Calculated properties

Formula, Symmetry, System, observed, Functional, Remark, Result
Mn2GaBi3, P-4m2, -, -, hybrid DFT (HSE06), without LO-TO splitting, maximum zone-center phonon frequency (no LO-TO splitting) 143 cm^-1
WO(P2O7), C2/m, -, -, r2SCAN+rVV10, -, E_hull 0.0 meV atom⁻¹; cohesion energy 5.77 eV atom⁻¹; density 4.65 g/cc; formation energy E_f calculated with spin–orbit coupling (SOC) -2.288 eV atom⁻¹
MnRhIr2, I-4m2, -, -, DFT (r2SCAN), -, largest local spin moment inside an integration sphere 3.62 Bohr magnetons
Zn3BeTe4, I-42m, "Zn vacancy defect (VZn), site 2a at 0 0 0, in the growth that favours it most", -, r2SCAN+rVV10 with HSE06 band edges, -, defect formation energy of the +2 charge state for EF at the valence band edge 2.30 eV; defect formation energy of the 0 charge state for EF at the valence band edge 1.95 eV; defect formation energy of the -1 charge state for EF at the valence band edge 2.13 eV; defect formation energy of the -2 charge state for EF at the valence band edge 2.64 eV
AlB2-type tantalum diboride, P6/mmm, -, volume 8.93 Å³/atom (diffraction), PET-OMat-S (machine-learned potential), -, average volume per atom 9.2 Å3/atom
Ca2HfSnN4, P2/m, at 600 K, -, DFT (r2SCAN), -, frequency at 50% cumulative lattice thermal conductivity for 100 nm grains 130 cm^-1; frequency at 90% cumulative lattice thermal conductivity for 100 nm grains 306 cm^-1
CsPaAs2, R-3m, -, -, r2SCAN+rVV10, -, nearest-neighbour bond length d(Pa–As) 2.85 angstrom; nearest-neighbour bond length d(Cs–As) 3.67 angstrom
Ti3NbCu2, P4/mmm, -, -, hybrid DFT (HSE06), -, calculated E_gap 0.00 eV
HfTaN(100) slab, P4/nmm, 8.2 Å film, -, TASK, -, "near-Fermi-level density of states (DOS, window half-width ≈ 0.2 eV) 0.484 states/eV per atom"
Cu3AsCl3, Pm, -, -, PET-OMAD-S (machine-learned potential), -, average volume per atom 20.7 Å3/atom
Th2RuB10, Pbam, -, -, DFT (r2SCAN), -, imaginary part of the interband dielectric function at 0.5 eV 40; imaginary part of the interband dielectric function at 0.75 eV 24; imaginary part of the interband dielectric function at 1 eV 20; imaginary part of the interband dielectric function at 1.25 eV 17; imaginary part of the interband dielectric function at 1.5 eV 13; imaginary part of the interband dielectric function at 2 eV 11
CaCO3 (calcium carbonate), P321, "(10-12)-oriented surface, terminated by O over CaCO, from the bulk band edges", -, DFT (r2SCAN), -, VBM depth below vacuum 6.56 eV
UOs4B4, I4_1/acd, 189Os Mössbauer spectrum, -, DFT (r2SCAN), -, Os IS (vs. 189Ir source) 0.19 mm/s
AgTcO4(001) grown on Sb2Te3(0001), -, -, -, r2SCAN+rVV10 with HSE06 band edges, -, valence band offset ΔEv (positive if lower in Sb2Te3) -2.27 eV; conduction band offset ΔEc (positive if lower in Sb2Te3) 0.0388 eV
Au4Be3, I4/mmm, -, -, DFT (r2SCAN), -, calculated E_gap 0.00 eV
La2Au2Ga3, C2/m, -, -, DFT (r2SCAN), -, N(EF) with SOC 0.56 per eV per atom